V$_{2}$O$_{2}$Se (space group I4/mmm, tetragonal); GGA-PBEsol; energy of formation: -1.52 eV per atom
Cs5BiO5 (space group P1); HSE06; calculated band gap: 2.82 eV
Tl$_{2}$ZrSe$_{3}$ (space group P2$_{1}$/m, monoclinic); r²SCAN+rVV10; density: 7.30 g/cm³; energy above competing phases: -17 meV/atom; cohesive energy: 4.18 eV/atom
zinc-blende indium(III) phosphide (space group F-43m, cubic), +2.4% uniaxial strain along [110]; Vashishta (force field); volume: 25.5 Å³ per atom [measured: unstrained InP (F-43m): volume 25.03 Å³/atom (diffraction)]
zinc-blende manganese monosulfide, element: Mn; r²SCAN+U+V; mean U by linear response in r2SCAN: 5.60 eV; mean V to the ligands by linear response in r2SCAN: 0.31 eV
scandium digermanide (space group Cmcm, orthorhombic); PBEsol with the coupling to phonons; Sommerfeld coefficient γ: 3.77 mJ/(mol K²)
Ge5Sb2Te5 (space group P3m1); r²SCAN+D4; density: 6.04 g/cm³; energy above competing phases: 36 meV/atom
KLi2CuF5 (space group Amm2); r²SCAN; largest atomic moment: 0.71 μB; magnetisation: 0.00 T; lead of parallel spins over the best other order: -78 meV per magnetic atom